| crystal | symmetry | experimental value | method | result |
|---|---|---|---|---|
| V4SnC2As | No. 187 | - | r²SCAN | energy above the ground-state hull 52 meV/atom; atomisation energy per atom 5.51 eV/atom; total density of states (TDOS) at EF 0.52 per eV per atom; bare linear specific-heat coefficient γb 9.84 mJ/(mol K²); density 6.92 g/cc; formation energy with SOC -0.509 eV/atom |
| YPdSn3 | No. 107 | - | r²SCAN | energy above the ground-state hull 199 meV/atom; atomisation energy per atom 4.00 eV/atom; total density of states (TDOS) at EF 0.27 per eV per atom; bare linear specific-heat coefficient γb 3.15 mJ/(mol K²); density 7.27 g/cc; formation energy with SOC -0.399 eV/atom |
| Ca5Ga2Bi | No. 140 | - | r²SCAN | energy above the ground-state hull 0.0 meV/atom; atomisation energy per atom 2.94 eV/atom; total density of states (TDOS) at EF 0.44 per eV per atom; bare linear specific-heat coefficient γb 8.32 mJ/(mol K²); density 3.79 g/cc; formation energy with SOC -0.634 eV/atom |
| HfZn5 | No. 65 | - | r²SCAN | energy above the ground-state hull 52 meV/atom; atomisation energy per atom 2.43 eV/atom; total density of states (TDOS) at EF 0.32 per eV per atom; bare linear specific-heat coefficient γb 4.50 mJ/(mol K²); density 9.11 g/cc; formation energy with SOC -0.139 eV/atom |
| MnRhZn2 | No. 139 | - | r²SCAN | energy above the ground-state hull 0.0 meV/atom; atomisation energy per atom 3.30 eV/atom; total density of states (TDOS) at EF 0.31 per eV per atom; bare linear specific-heat coefficient γb 2.88 mJ/(mol K²); density 8.73 g/cc |
| Sr4Ag2Mn3O8Se2 | I4/mmm | - | r²SCAN | energy above the ground-state hull 36 meV/atom; atomisation energy per atom 4.84 eV/atom; total density of states (TDOS) at EF 0.16 per eV per atom; bare linear specific-heat coefficient γb 7.4 mJ/(mol K²); density 6.04 g/cc |
| Y3Fe2Co7 | No. 166 | - | r²SCAN | energy above the ground-state hull 41 meV/atom; atomisation energy per atom 4.68 eV/atom; total density of states (TDOS) at EF 0.63 per eV per atom; bare linear specific-heat coefficient γb 17.8 mJ/(mol K²); density 7.38 g/cc |
| SrPtGa2 | No. 63 | - | r²SCAN | energy above the ground-state hull 25 meV/atom; atomisation energy per atom 4.10 eV/atom; total density of states (TDOS) at EF 0.43 per eV per atom; bare linear specific-heat coefficient γb 4.00 mJ/(mol K²); density 8.09 g/cc; formation energy with SOC -0.800 eV/atom |
| Ca3Ag7Ge4 | No. 12 | - | r²SCAN | energy above the ground-state hull 62 meV/atom; atomisation energy per atom 3.28 eV/atom; total density of states (TDOS) at EF 0.33 per eV per atom; bare linear specific-heat coefficient γb 10.9 mJ/(mol K²); density 6.82 g/cc |
| YMg4Pt2 | No. 136 | - | r²SCAN | energy above the ground-state hull 73 meV/atom; atomisation energy per atom 3.91 eV/atom; total density of states (TDOS) at EF 0.51 per eV per atom; bare linear specific-heat coefficient γb 8.33 mJ/(mol K²); density 6.81 g/cc; formation energy with SOC -0.699 eV/atom |
| La3Fe2Ga3 | C2/m | - | r²SCAN | energy above the ground-state hull 170 meV/atom; atomisation energy per atom 4.05 eV/atom; total density of states (TDOS) at EF 0.58 per eV per atom; bare linear specific-heat coefficient γb 10.96 mJ/(mol K²); density 6.65 g/cc |
| Sr2AgTe3 | No. 63 | - | r2SCAN+rVV10 | energy above the ground-state hull 121 meV/atom; atomisation energy per atom 3.69 eV/atom; total density of states (TDOS) at EF 0.63 per eV per atom; bare linear specific-heat coefficient γb 8.94 mJ/(mol K²); density 5.60 g/cc; formation energy with SOC -1.264 eV/atom |
| Y4Mg3Zn | No. 123 | - | r²SCAN | energy above the ground-state hull 5 meV/atom; atomisation energy per atom 3.06 eV/atom; total density of states (TDOS) at EF 0.83 per eV per atom; bare linear specific-heat coefficient γb 15.60 mJ/(mol K²); density 3.88 g/cc |
| NiZr6N3 | No. 11 | - | r²SCAN | energy above the ground-state hull 93 meV/atom; atomisation energy per atom 6.55 eV/atom; total density of states (TDOS) at EF 0.48 per eV per atom; bare linear specific-heat coefficient γb 11.4 mJ/(mol K²); density 6.96 g/cc |
| IrPt6Cu | No. 139 | - | r²SCAN | energy above the ground-state hull 60 meV/atom; atomisation energy per atom 5.66 eV/atom; total density of states (TDOS) at EF 0.96 per eV per atom; bare linear specific-heat coefficient γb 18.16 mJ/(mol K²); density 20.09 g/cc; formation energy with SOC -0.014 eV/atom |
| cubic perovskite SrFeO3 | No. 221 | density 5.488 g/cm³ (perovskite, from unit-cell volume) | r²SCAN | energy above the ground-state hull 0.0 meV/atom; atomisation energy per atom 5.28 eV/atom; total density of states (TDOS) at EF 0.17 per eV per atom; bare linear specific-heat coefficient γb 2.00 mJ/(mol K²); density 5.66 g/cc |
| SrCu2As2 | No. 129 | SrCu2As2 (I4/mmm): Sommerfeld coefficient 2.2 mJ/(mol K²) (below 3.5 K, by relaxation calorimetry, on a single crystal) | r²SCAN | energy above the ground-state hull 0.0 meV/atom; atomisation energy per atom 3.67 eV/atom; total density of states (TDOS) at EF 0.33 per eV per atom; bare linear specific-heat coefficient γb 3.90 mJ/(mol K²); density 6.51 g/cc |
| BaSn2Sb2 | No. 166 | - | r2SCAN+rVV10 | energy above the ground-state hull 2 meV/atom; atomisation energy per atom 3.49 eV/atom; total density of states (TDOS) at EF 0.008 per eV per atom; bare linear specific-heat coefficient γb 0.095 mJ/(mol K²); density 6.05 g/cc; formation energy with SOC -0.541 eV/atom |
| BaRh2Sn2 | I4/mmm | - | r²SCAN | energy above the ground-state hull 0.0 meV/atom; atomisation energy per atom 4.55 eV/atom; total density of states (TDOS) at EF 0.34 per eV per atom; bare linear specific-heat coefficient γb 3.95 mJ/(mol K²); density 7.94 g/cc; formation energy with SOC -0.663 eV/atom |
| CuMgIn4S8 | No. 160 | - | r²SCAN | energy above the ground-state hull 48 meV/atom; atomisation energy per atom 3.57 eV/atom; total density of states (TDOS) at EF 0.33 per eV per atom; bare linear specific-heat coefficient γb 10.9 mJ/(mol K²); density 4.41 g/cc |
| LaMg11Pd | No. 12 | - | r²SCAN | energy above the ground-state hull 14 meV/atom; atomisation energy per atom 2.25 eV/atom; total density of states (TDOS) at EF 0.46 per eV per atom; bare linear specific-heat coefficient γb 14.2 mJ/(mol K²); density 2.88 g/cc |
| Sr3OsN3 | No. 63 | - | r²SCAN | energy above the ground-state hull 10 meV/atom; atomisation energy per atom 4.71 eV/atom; total density of states (TDOS) at EF 0.17 per eV per atom; bare linear specific-heat coefficient γb 2.80 mJ/(mol K²); density 6.40 g/cc; formation energy with SOC -0.723 eV/atom |
| KHg2 | No. 74 | density 7.95 g/cm³ (α, KHg2 type, orthorhombic), formation enthalpy -20 kcal/mol (298 K) | r²SCAN | energy above the ground-state hull 0.0 meV/atom; atomisation energy per atom 0.89 eV/atom; total density of states (TDOS) at EF 0.54 per eV per atom; bare linear specific-heat coefficient γb 3.81 mJ/(mol K²); density 7.67 g/cc; formation energy with SOC -0.312 eV/atom |
| UMoC2 | No. 62 | - | r²SCAN | energy above the ground-state hull 0.0 meV/atom; atomisation energy per atom 6.96 eV/atom; total density of states (TDOS) at EF 0.61 per eV per atom; bare linear specific-heat coefficient γb 5.76 mJ/(mol K²); density 11.72 g/cc; formation energy with SOC -0.422 eV/atom |
| Ag5Si2Te7 | No. 9 | - | r2SCAN+rVV10 | energy above the ground-state hull 23 meV/atom; atomisation energy per atom 3.13 eV/atom; total density of states (TDOS) at EF 0.46 per eV per atom; bare linear specific-heat coefficient γb 15.0 mJ/(mol K²); density 5.93 g/cc; formation energy with SOC -0.056 eV/atom |
| Sc3AlO | No. 194 | - | r²SCAN | energy above the ground-state hull 24 meV/atom; atomisation energy per atom 5.24 eV/atom; total density of states (TDOS) at EF 0.56 per eV per atom; bare linear specific-heat coefficient γb 6.65 mJ/(mol K²); density 3.46 g/cc |
| SrGa | No. 62 | - | r²SCAN | energy above the ground-state hull 27 meV/atom; atomisation energy per atom 2.79 eV/atom; total density of states (TDOS) at EF 0.74 per eV per atom; bare linear specific-heat coefficient γb 3.50 mJ/(mol K²); density 4.17 g/cc |
| W2Mo | No. 12 | - | r²SCAN | energy above the ground-state hull 10 meV/atom; atomisation energy per atom 7.18 eV/atom; total density of states (TDOS) at EF 0.42 per eV per atom; bare linear specific-heat coefficient γb 2.94 mJ/(mol K²); density 16.21 g/cc; formation energy with SOC 0.011 eV/atom |
| Pt3BBi | No. 12 | - | r²SCAN | energy above the ground-state hull 74 meV/atom; atomisation energy per atom 5.31 eV/atom; total density of states (TDOS) at EF 0.43 per eV per atom; bare linear specific-heat coefficient γb 5.05 mJ/(mol K²); density 16.34 g/cc; formation energy with SOC -0.133 eV/atom |
| NiRh4Zn5 | No. 123 | - | r²SCAN | energy above the ground-state hull 4 meV/atom; atomisation energy per atom 3.78 eV/atom; total density of states (TDOS) at EF 0.41 per eV per atom; bare linear specific-heat coefficient γb 9.7 mJ/(mol K²); density 10.21 g/cc |
| Mo2AlGe3 | No. 1 | - | r²SCAN | energy above the ground-state hull 16 meV/atom; atomisation energy per atom 4.60 eV/atom; total density of states (TDOS) at EF 0.31 per eV per atom; bare linear specific-heat coefficient γb 4.32 mJ/(mol K²); density 8.09 g/cc |
| Zn2Ga6Al | No. 146 | - | r²SCAN | energy above the ground-state hull 109 meV/atom; atomisation energy per atom 2.51 eV/atom; total density of states (TDOS) at EF 0.35 per eV per atom; bare linear specific-heat coefficient γb 7.38 mJ/(mol K²); density 5.96 g/cc |